cubic BiPdBa (P213) by r2SCAN+rVV10 → E_f -0.78 eV per atom
tetragonal SnPt2Er2 (P4/mbm) by DFT (PBE) → E_f -1.14 eV per atom
hexagonal HfSi (P63/mmc) by DFT (PBEsol) (remark: doubtful: it includes the strain energy of another functional's geometry) → E_f -0.45 eV per atom; vs measured: HfSi (Pnma): formation enthalpy = -142 kJ/mol (298 K)
hexagonal RhMnAs (P-62m) by r2SCAN meta-GGA → E_f -0.52 eV per atom
rhombohedral ZnMgGe2O6 (R3) by DFT (PBEsol) → E_f -1.94 eV per atom
tetragonal TiH2 by DFT (PBEsol) → E_f -0.60 eV per atom; vs measured: formation enthalpy = -144 kJ/mol (the most negative of five values that differ by 15%)
hexagonal IrLi2 (P6/mmm) by r2SCAN meta-GGA → E_f -0.22 eV per atom
hexagonal Mo2SiP (P-6m2) by r2SCAN meta-GGA → E_f -0.51 eV per atom
monoclinic PdNi2Cl6 (P2/c) by DFT (PBE) → E_f -0.56 eV per atom
rhombohedral TiHf2CS2 (R-3m) by r2SCAN meta-GGA → E_f -1.52 eV per atom
monoclinic CrAlLi2O4 (Pc) by r2SCAN+U → E_f -2.68 eV per atom
trigonal Ti2InSc2N3 (P3m1) by DFT (PBEsol) → E_f -1.62 eV per atom
rhombohedral Th2O2NF (R3m) by HSE06 hybrid DFT → E_f -3.48 eV per atom
rhombohedral Bi3W6Hf6Sb (R3) by PET-OMAD-S (machine-learned potential) → E_f 0.23 eV per atom
Dy2CuGe4O12 (P-1) by r2SCAN meta-GGA → E_f -2.29 eV per atom
ScTiVMoC4 (P3m1) by r2SCAN meta-GGA → E_f -0.57 eV per atom
LaAgTa4O12 (Amm2) by r2SCAN meta-GGA → E_f -3.00 eV per atom
BaSrHfSnO6 (F-43m) by HSE06 hybrid DFT → E_f -2.86 eV per atom
BiSbTeSe2 (R-3m) by r2SCAN+D4 → E_f -0.32 eV per atom
hexagonal Ga3InLu2O9 (P63cm) by r2SCAN meta-GGA → E_f -2.63 eV per atom
orthorhombic CsSbF6 (Cmcm) by DFT (PBE) → E_f -2.55 eV per atom
trigonal ZnCN2 (P3121) by r2SCAN meta-GGA → E_f -0.11 eV per atom
BaFeTeO6 (P312) by r2SCAN+U → E_f -1.82 eV per atom
trigonal TaHfC (P3m1) by DFT (PBEsol) → E_f -0.64 eV per atom